{"formula": "K2Mo3O10 (C2/c, Z = 4, diffraction)", "source": "lab-measured", "conventional cell volume [Å³]": 961}
{"formula": "Fe4N (γ' (cubic), Pm-3m, 5 atoms per cell)", "source": "lab-measured", "conventional cell volume [Å³]": 55}
{"formula": "TmAlO3 (P63/mmc, 10 atoms per cell)", "source": "lab-measured", "conventional cell volume [Å³]": 121}
{"formula": "CoH8C6O4 (C2/c, 76 atoms per cell, 120 K, diffraction)", "source": "lab-measured", "conventional cell volume [Å³]": 695}